Simulation summary

Within DFT-HSE06, MgGa2SnAs4 in I-42m is found to have a computed band gap of 1.17 eV.
Within DFT-HSE06, NbTiO₄ in I4₁md is found to have a largest absolute integrated magnetization in any Ti atomic sphere of 0.66 Bohr magnetons.
Within r2SCAN+U, Co₂CeCsF₈ in R3̄ is found to have a volume per atom of 17.3 Å^3/atom.
The (101̄0) surface of La₂Mg₆Ge₃ in P6̄2m (d_slab = 7.1 Å) was studied in DFT-r2SCAN, where its work function Φ equals 3.68 eV.
Within r2SCAN+SOC, holes in PbZr3O4F6 in Fm-3m is found to have a thermopower S with 1e+18 carriers/cm³ at 600 K of 563 μV K⁻¹, a thermopower S with 1e+19 carriers/cm³ at 600 K of 366 μV K⁻¹, a thermopower S with 1e+20 carriers/cm³ at 600 K of 177 μV K⁻¹ and a thermopower S with 1e+21 carriers/cm³ at 600 K of 54 μV K⁻¹.
Within DFT-HSE06, Cu₂Co₃ in R3̄m is found to have a magnetic moment of 1.13 μ_B/atom.
Within DFT-r2SCAN, Al₃Rh₂NiZr₃ in P6̄2m is found to have a L* of 81, a CIELAB a* of -3, a b* of 5 and a CIE 1976 a,b chroma of 6.
A neutral Zn vacancy defect (VZn) (next to 2 Se and 2 Te) in Zn₂Cd₄Se₅Te in Cm (36-atom supercell, referenced to the pure elements) was studied in PET-OMat-S+D3(BJ) (machine-learned potential), where its formation energy equals 2.45 eV.
Bi₁₆CrMg₇Ca₁₆ in P1 was studied in r2SCAN+rVV10, where its volume per atom equals 30.7 Å^3/atom.
Within Stillinger-Weber (force field), Zn₃Cd₂S₂Se₃ in Imm2 is found to have a wavenumber of the lowest-lying optical phonon at the Brillouin zone centre (negative if imaginary) of 50.59 1/cm.
Within DFT-r2SCAN, Al₃MnZn₂S₈ in R3̄m is found to have a magnetic moment of 0.29 μ_B/atom.
Within HSE06+SOC, the AlₓGa₁₋ₓAs (x = 0.75)/AlAs interface grown on AlAs(001) is found to have a conduction-band edge of AlAs above that of Al₀.₇₅Ga₀.₂₅As of -0.133 eV, a valence-band edge of Al₀.₇₅Ga₀.₂₅As above that of AlAs of 0.155 eV, a computed Eg(Al₀.₇₅Ga₀.₂₅As) of 1.971 eV and a computed Eg(AlAs) of 1.992 eV.
The (112̄0) surface of Cu₂YLaO₄ in P3̄m1 (d_slab = 3.7 Å) was studied in DFT-HSE06, where its mean nearest-neighbour distance equals 1.886 angstrom, its film thickness (nucleus to nucleus) equals 2.036 angstrom and its min. internuclear distance equals 1.787 angstrom.
CsTl2BrF2 in P21/m was studied in r2SCAN+rVV10, where its E above hull equals 35 meV atom⁻¹, its E_coh per atom equals 3.37 eV/atom, its crystallographic density Dx equals 6.30 g/cm^3 and its formation energy with SOC equals -1.859 eV/atom.
Within r2SCAN+D3(BJ), stibnite antimony sulfide in Pnma ((001) biaxial strain, ε = +1.5%) is found to have an E(ε) − E(0) of 2.228 meV atom⁻¹ and an average in-plane stress (tensile positive) of 0.946 GPa.
PbCs₂Se₂O₈ in R3̄m was studied in DFT (LDA), where its wavenumber of the lowest-lying optical phonon at the Brillouin zone centre (negative if imaginary) equals -34.39 1/cm.
Within DFT-r2SCAN, Zr2NbVN4 in Pmm2 is found to have a volume per atom of 10.9 Å^3/atom.
Within DFT-r2SCAN, AlCu₃ in I4/mmm is found to have a K0 of 151 GPa.
Within DFT-r2SCAN, PdSrSbO₆ in P312 is found to have a d(log moment)/d(log volume) of 0.05 and a bulk modulus of elasticity of 92.1 GPa.
Within DFT-r2SCAN, PdFe₁₅ in Pm3̄m is found to have a d(log moment)/d(log volume) of 0.39 and a bulk modulus of elasticity of 192 GPa.
Within DFT-r2SCAN, Sc₃MgY₃S₈ in R3̄m is found to have a shear modulus of elasticity of 56.9 GPa, an elastic modulus of 141 GPa, a lateral contraction ratio ν of 0.24, a crystallographic density Dx of 3.71 g/cm^3, a bulk modulus of elasticity of 89.1 GPa and an elastic anisotropy (universal index) of 0.72.
A Si atom occupying an O site (SiO) in amorphous Y₂O₃ (site average) was studied in DFT-HSE06 (remark: this method failed its lab check; a learned potential made the glass), where its (−1/−2) CTL above the VBM equals 4.03 eV, its (−1/−2) CTL below the CBM equals 1.17 eV, its (+2/0) CTL above the VBM equals 3.51 eV, its (+2/0) CTL below the CBM equals 1.69 eV, its (0/−2) CTL above the VBM equals 4.12 eV and its (0/−2) CTL below the CBM equals 1.07 eV.
Within r2SCAN+rVV10, rubidium hexaiodostannate in Fm3̄m is found to have an energy separation between the two highest valence bands of 0.00 eV.
Within DFT-r2SCAN, calcium tin oxide in R3̄ is found to have a volume per atom of 13.4 Å^3/atom. Experiment gives it a volume of 13.29 Å³/atom (diffraction).
Within r2SCAN+rVV10, Bi₃AuBa₃ in Imm2 is found to have a barium 5p occupation number per atom of 6.0, a DOS-weighted average of E − EF over occupied Ba 5p states of -14.30 eV, a gold 5d occupation number per atom of 9.8, a DOS-weighted average of E − EF over occupied Au 5d states of -4.75 eV, a bismuth 6s occupation number per atom of 1.9 and a DOS-weighted average of E − EF over occupied Bi 6s states of -10.81 eV.
Within r2SCAN+SOC, p-type transport in CsCaN₃O₆ in R3 (remark: The holes are so heavy that they may hop rather than move in bands, which the calculation assumes) is found to have a thermopower S with 1e+18 carriers/cm³ at 300 K of 789 μV K⁻¹, a thermopower S with 1e+19 carriers/cm³ at 300 K of 591 μV K⁻¹, a thermopower S with 1e+20 carriers/cm³ at 300 K of 393 μV K⁻¹ and a thermopower S with 1e+21 carriers/cm³ at 300 K of 197 μV K⁻¹.
potassium hydride in P6₃/mmc was studied in HSE06+BSE, where its binding energy Eb of the lowest-energy direct exciton equals 1.315 eV, its excitation energy of the lowest-lying bright excitonic state equals 3.364 eV and its n_BSE(589 nm) equals 2.014. As measured, KH (cubic, Fm-3m) has a refractive index of 1.453 (at 589 nm).
AgTeO3 in P21/c was studied in DFT-r2SCAN, where its E_form equals -0.80 eV/atom.
N-type carriers in Y₃ONS₂ in C2/m was studied in r2SCAN+SOC, where its maximum power factor divided by relaxation time at 300 K equals 9.2 ×10¹⁰ W/(m K² s), its maximum power factor divided by relaxation time at 600 K equals 19 ×10¹⁰ W/(m K² s) and its maximum power factor divided by relaxation time at 900 K equals 30 ×10¹⁰ W/(m K² s).
Within r2SCAN+rVV10, SnCuAg₂Se₃S in Cm is found to have a wavelength of the reflectance dip of 500 nm and a minimum reflectance of the dip of 17 %.
InIrNbLi in F4̄3m was studied in HSEsol, where its computed lowest direct band-gap energy E_dir equals 1.606 eV.
NaYbB₄H₁₆ in C2/c was studied in DFT-r2SCAN, where its elastic tensor component C46 equals 0.2 GPa.